Reported measurements

TiO2 (I41/amd, powder): Enthalpy of bulk anatase minus that of bulk rutile, per mole of TiO2; positive means the change from anatase to rutile releases heat; uncertainty 0.41 kJ/mol by measurement -> value 2.61 kJ/mol
CaTiO3 (Pnma, 1520 K): Enthalpy absorbed on heating through the overlapping orthorhombic to tetragonal (I4/mcm) and tetragonal to cubic (Pm-3m) transitions of CaTiO3, peaking at 1520 K, per mole of CaTiO3 (positive: the cubic phase lies higher; +/-0.5). It excludes a separate 1.0 kJ/mol anomaly at 1384 K ascribed to Pbnm to Cmcm by measurement -> value 5.5 kJ/mol
BN (P63/mmc, 298.15 K): Standard enthalpy of formation of the unchanged hexagonal BN (P63/mmc) from the elements, per mole of BN at 298.15 K (±2.1 kJ/mol), the reference for the -266.8 kJ/mol of zinc-blende BN from the same laboratory; more negative is more stable by measurement -> value -250.6 kJ/mol